First-principles data

## Sc2NiGaO6 [R3, no. 146]
CHGNet 0.3.0 (machine-learned potential) results
lowest optical phonon at the zone centre (negative if imaginary): 128.0 cm⁻¹

## Ca3NiCl8 [R-3m]
r2SCAN+U+rVV10 results
energy above hull: 61 meV/atom
density: 2.50 g/cm³

## Na3PdSc3O8 [R-3m, no. 166]
r²SCAN results
energy above hull: 9 meV/atom
cohesive energy: 5.42 eV/atom
density: 3.98 g/cm³

## GaPO2S2 [C2, no. 5]
r²SCAN results
shear modulus: 22.3 GPa
Young's modulus: 54.2 GPa
Poisson ratio: 0.21
density: 2.88 g/cm³
hydrostatic bulk modulus: 29.8 GPa
universal anisotropy index: 1.0

## LaRhIrSnP [P4/nmm, no. 129]
HSE06 results
calculated band gap: 0.0 eV

## InGaS3 [P1]
r2SCAN+rVV10 shifted to the HSE06 gap results
calculated onset above band gap: 0.23 eV
onset of direct absorption at 10 per μm: 3.47 eV
direct absorption at 589 nm: 1.5 per μm
efficiency of an ideal solar cell 0.5 μm thick by direct absorption: 21.1 %

## rock-salt BaO [Fm-3m], Si substituting for O, 1 in 27
BEEF-vdW results
remark: doubtful: it includes the strain energy of another functional's geometry
substitution energy: 8.2 eV

## Ta5W(110) surface [P4/mmm, no. 123], t_film = 4.6 Å
HISS results
remark: doubtful
density of states within about 0.2 eV of the Fermi level: 0.952 states/eV per atom

## NbPdZn2(110) surface [P4/mmm, no. 123], t_film = 4.1 Å
r²SCAN results
calculated band gap: 0.0 eV

## MnSnS4 [P2/m, no. 10]
HSE06 results
electronic permittivity: 9.64
refractive index: 3.11
birefringence: 1.342
reflectance below the gap: 0.263
electronic polarisability: 22.4 Å³ per formula unit

## CS2 [Pa-3, no. 205], at 2 gigapascals
rVV10 results
volume: 22 Å³ per atom

## CaLa3Ga2 [Pmc2_1, no. 26]
r²SCAN results
density: 5.61 g/cm³

## GaAsO4 [C2221], at 300 K
r²SCAN results
frequency below which heat is carried (50%): 47 cm-1
frequency below which heat is carried (90%): 129 cm-1

## Ca2Pd2Ge [Fdd2, no. 43]
r²SCAN results
energy of formation: -0.8 eV per atom

## LaMg3Sb3 [R-3, no. 148], holes in the valence band
HSE06 with spin–orbit coupling results
highest power factor over relaxation time (with a coefficient of at least 100 microvolt per K, 300 K): 2.6 ×10¹⁰ W/(m K² s)
highest power factor over relaxation time (with a coefficient of at least 100 microvolt per K, 600 K): 11 ×10¹⁰ W/(m K² s)

## TaCo4Al3(101) surface [I4/mmm, no. 139]
r²SCAN results
surface energy: 2.7 J/m²

## Y2RhIrZn [Imm2]
r²SCAN results
permittivity at 633 nm (ε1): 0.76
permittivity at 633 nm (ε2): 15

## CaRh4O8 [R-3m, no. 166]
r²SCAN results
absorption of a small sphere in water (400 to 700 nm): 5.1 μm²/μm³
absorption of a small sphere in water (700 to 1350 nm): 6.3 μm²/μm³

## Tm4Rh7Ge6 [Im-3m, no. 229]
r²SCAN results
interband ε2 (0.5 eV): 48
interband ε2 (0.75 eV): 31
interband ε2 (1 eV): 17
interband ε2 (1.25 eV): 15
interband ε2 (1.5 eV): 19
interband ε2 (2 eV): 29

## wurtzite CdS
RPBE results
remark: without LO-TO splitting
top optical phonon: 268 cm⁻¹
experiment: CdS (F-43m): highest zone-centre phonon 246 cm⁻¹ (film, 4.1 nm, 100 K, in situ resonant Raman)

## CsTi2Cl7 [P2_1/m, no. 11]
r2SCAN+U+rVV10 results
elastic constant (C44): 8.9 GPa
elastic constant (C55): 7.4 GPa
elastic constant (C66): 8.4 GPa
elastic constant (C15): 1.5 GPa
elastic constant (C25): -0.5 GPa
elastic constant (C35): 0.5 GPa

## Nd2O2Te(101)/AgCd2GaS4(010) interface
r2SCAN+rVV10 results
work of separation: 1.04 J/m²
shortest distance across: 2.23 Å
interface dipole: -2.09 eV

## HgCd2Te2Se [Cmc2_1, no. 36], substitutional F impurity at the Te site, at the allowed chemical potentials that minimize its formation energy
r2SCAN+rVV10 with HSE06 band edges results
formation energy with Fermi level in mid gap: 1.19 eV

## Ta2V [I4/mmm, no. 139]
PET-OMAD-S (machine-learned potential) results
shear modulus (Hill average): 31.48 GPa
Young's modulus (Hill average): 89.05 GPa
elastic constant C11: 235.3 GPa
elastic constant C12: 149.2 GPa
elastic constant C13: 135.8 GPa
elastic constant C33: 249.3 GPa